Simulation summary

1. Sc6C2O3N in C2/m: r²SCAN reflectance at 450 nm 29 %, reflectance at 550 nm 26 %, reflectance at 633 nm 20 %, reflectance at 650 nm 19 %
2. BaEr2Se4 in Pnma: r2SCAN+rVV10 (remark: without LO-TO splitting) top zone-centre optical mode 211 cm⁻¹
3. amorphous Co74Fe11Y10B5: r²SCAN (remark: a learned potential made the glass; this method failed its lab check) κL(300 K) 0.77 W/m-K
4. PtGaSi in R-3m: r²SCAN bulk modulus 149 GPa
5. Li2VBr2Cl2 in Cmmm: r2SCAN+U average Li Bader charge 0.92 e, average V Bader charge 1.37 e, average Br Bader charge -0.74 e, average Cl Bader charge -0.86 e
6. Tl2NiPdCl6 in Fm-3m: HSE06 maximum absolute site-projected moment within Ni spheres 1.58 Bohr magnetons, maximum absolute site-projected moment within Pd spheres 1.22 Bohr magnetons
7. V2Fe3Pt3 in Pmmm: r²SCAN average volume per atom 13.6 Å³ per atom
8. CaNiPtSi2 in I-4m2: r²SCAN energy width ΔE of the hyperbolic window 0.00 eV, average interband contribution to Im(ε) in the 800–2500 nm range 35
9. Ni5Rh6Pt in Cmmm: r²SCAN nearest-neighbour bond length d(Ni–Rh) 2.57 Å, nearest-neighbour Ni–Ni distance 2.58 Å, nearest-neighbour bond length d(Ni–Pt) 2.65 Å
10. MnPt3 in I4/mmm, neutral point defect V_Pt, Pt-rich: r²SCAN E_form 0.83 eV
11. ErCoGe in Pnma: r²SCAN electric field gradient (EFG) Vzz at cobalt nuclei -5.69 ×10²¹ V/m², Co quadrupolar asymmetry parameter ηQ 0.71, magnitude of the Co quadrupole coupling constant 57.8 MHz, highest NQR transition frequency for Co 11.7 MHz, electric field gradient (EFG) Vzz at germanium nuclei -4.05 ×10²¹ V/m², Ge quadrupolar asymmetry parameter ηQ 0.62
12. AlB2-type HfB2 in P6/mmm: RPBE heat of formation -0.98 eV atom⁻¹; vs lab value: formation enthalpy -80 kcal/mol (298 K)
13. 1L-SnO/1L-ZrNI: r2SCAN+rVV10 binding energy per unit area 11.5 meV/Å², interlayer spacing 3.98 Å, dipole-induced potential step at the interface 0.0659 eV
14. K2CuBi in Cmcm: HSE06 vt (polycrystal) 1.386 km s⁻¹, Debye characteristic temperature from elastic data 141.1 K
15. YMgIr in P-62m: r²SCAN Bader volume averaged over Y sites 15.8 Å3, Bader volume averaged over Mg sites 6.5 Å3, Bader volume averaged over Ir sites 38.9 Å3
16. Rh2NiAl in Fm-3m, (110) slab, t_film = 6.2 Å: HSE06 vacuum work function 4.66 eV
17. Sc5Si3/Si(100) Schottky contact, with Ir segregation: r2SCAN with HSE06 band edges (remark: this method failed its lab check) Schottky barrier to the conduction band 0.25 eV, Schottky barrier to the valence band 0.86 eV
18. NiAs-type MgS in P63/mmc: MS1 energy difference ΔE with respect to the zincblende phase 37.22 meV atom⁻¹
19. TiNiSi4 in R-3m, +1.5% uniaxial strain along [11-20]: r²SCAN lowest zone-center optical phonon frequency (negative if imaginary) 146.8 cm⁻¹
20. LaSb3O9 in Cmcm, N on O's site, site 8f at 0 0.16 0.62, in the growth that favours it most: r2SCAN with HSE06 band edges E_f(q = 0, EF = E_VBM) 3.97 eV, E_f(q = -1, EF = E_VBM) 6.38 eV
21. La5Y2In in Fmm2: r²SCAN electric field gradient (EFG) Vzz at yttrium nuclei 4.28 ×10²¹ V/m², Y quadrupolar asymmetry parameter ηQ 0.08, electric field gradient (EFG) Vzz at indium nuclei -1.95 ×10²¹ V/m², In quadrupolar asymmetry parameter ηQ 1, magnitude of the In quadrupole coupling constant 36.3 MHz, highest NQR transition frequency for In 5.54 MHz
22. MoO3 in R3c: r²SCAN (remark: signs depend on the cell's orientation) r51^el -4.17 pm/V, r33^el -6.20 pm/V, r22^el -1.93 pm/V, r13^el -3.39 pm/V
23. YCu3Si2 in C2/m: r²SCAN average volume per atom 15.2 Å³ per atom
24. ZrTi2Ni2Pd2As4 in Pm: r²SCAN heat of formation -0.78 eV atom⁻¹
25. Bi2O2Se in I4/mmm: BEEF-vdW average volume per atom 19.5 Å³ per atom; vs lab value: volume 18.49 Å³/atom (diffraction)
26. GaHI4 in P-1: r2SCAN+rVV10 energy above the hull (EAH) 13 meV atom⁻¹, crystal binding energy relative to isolated atoms 2.21 eV atom⁻¹, crystal density 4.53 g cm⁻³, formation enthalpy with spin-orbit coupling -0.338 eV atom⁻¹
27. HfMnP in P-62m: r²SCAN total magnetic moment per atom 0.00 μ_B/atom; vs lab value: HfMnP (orthorhombic TiNiSi-type, Pnma): saturation moment per atom 0.6667 μB (2 K, magnetometry)
28. NaMnCl4 in C2/c: r2SCAN+U+rVV10 electron effective mass in a direction tilted 5 degrees from the a axis 2.5 mₑ, electron effective mass along b 14 mₑ, electron effective mass at 5° from the normal to the ab plane 28 mₑ
29. Mn5Sb4 in P-6m2: r²SCAN N(EF) 0.59 per eV per atom
30. Sr2MnO2Cl2 in I4/mmm: r2SCAN+rVV10 total magnetic moment per atom 0.71 μ_B/atom
31. Ca2Pt3Al9 in Cmcm, (111) slab: r²SCAN γ_surf 1.46 J/m2
32. Hf3Rh4Si4 in Immm: r²SCAN N(EF) 0.45 per eV per atom